Computed values

Experimentally, NaClO3 (P213) has a density of 2.5 g/cm³ (298 K). We ran r²SCAN on sodium chlorate (space group P2₁3) and found that its mass per unit volume is 2.53 g/cm^3, its energy relative to the most stable decomposition products is 121 meV per atom and its cohesive energy is 2.91 eV/atom.
When CdPtF6 (space group R-3) is calculated with GGA-PBEsol, the Voigt–Reuss–Hill shear modulus is 15.33 GPa, the isotropic Young's modulus in the Voigt–Reuss–Hill (VRH) scheme is 39.21 GPa, the c11 is 43.17 GPa, the c12 is 11.85 GPa and the c13 is 28.78 GPa.
We ran GLLB-SC on CuSbOSe (space group R3m) (at 2 GPa) and found that its calculated direct gap Eg,dir is 1.794 eV.
When LiCuAl₂Se₄ (space group Pc) is calculated with r²SCAN, the mass per unit volume is 4.09 g/cm^3, the energy relative to the most stable decomposition products is 8 meV per atom and the cohesive energy is 3.85 eV/atom.
We ran r²SCAN on Li₃DyCuAg₃ (space group P4mm) and found that its E_form is -0.1 eV/atom.
We ran GGA-PBEsol on ZrTaGe2 (space group R-3m) and found that its electronic DOS in a window of about ±0.2 eV centered on the Fermi energy is 0.535 states/eV per atom, its mean carrier speed at the Fermi energy is 4.515 10⁵ m/s, its Voigt–Reuss–Hill shear modulus is 60.36 GPa, its isotropic Young's modulus in the Voigt–Reuss–Hill (VRH) scheme is 158.4 GPa, its c11 is 222.1 GPa and its c12 is 78.91 GPa.
When HfIr₃ (space group Pm3̄m) is calculated with r²SCAN, the mass per unit volume is 20.47 g/cm^3, the cohesive energy is 7.78 eV/atom and the total DOS at the Fermi energy is 0.66 per eV per atom.
When LiThFeH5 (space group Imm2) is calculated with r²SCAN, the E_form is -0.4 eV/atom.
When DyPd3Be2 (space group P6/mmm) is calculated with r²SCAN, the E_form is -0.7 eV/atom.
We ran r²SCAN on CoAl₃O₆ (space group R3) and found that its E_form is -2.8 eV/atom.
Experiment gives unstrained TiCoSb (half-Heusler C1b, F-43m) a hole mass of 1.9 m_e (single crystal, heavy holes, ARPES). When half-Heusler titanium cobalt antimonide (+2.4% biaxial strain in the (001) plane) is calculated with DFT-LDA, the direction-averaged hole mass mh (harmonic mean) is 0.745 m_e.
In experiments on LiNbO3 (point group 3m, R3c), the density is 4.7 g/cm³ (single crystal). When ilmenite-type lithium niobate is calculated with GGA-PBEsol, the mass per unit volume is 4.45 g/cm^3.
When the (0001) face of Pt₂Si₃ (space group P6₃/mmc) (12.0 Å film) is calculated with PW91, the electronic DOS in a window of about ±0.2 eV centered on the Fermi energy is 0.302 states/eV per atom.
When Ti₂HfCN₂ (space group P3m1) is calculated with r²SCAN, the ab-plane electron-phonon resistivity at room temperature is 25.65 uOhm cm, the phonon-limited resistivity along the c axis at room temperature is 25.92 uOhm cm, the electron-phonon coupling parameter is 0.728 and the electronic MFP λe (T = 300 K) is 3.987 nm.
We ran r2SCAN+rVV10 on K₈Li₆Be₆GeF₃₀ (space group P3) and found that its V/N is 14 A^3/atom.
When La₂Mn₂O₅ (space group Ima2) (double counting: following, kelvin: 600) is calculated with PBEsol+DMFT at 600 K, the magnetic-ion contribution to the states at the poorer edge of the DMFT gap (0 if there is no gap or a wide band sets it) is 0.0 % and the site-averaged persistent magnetic moment μ_Mn in DMFT is 4.8 μB.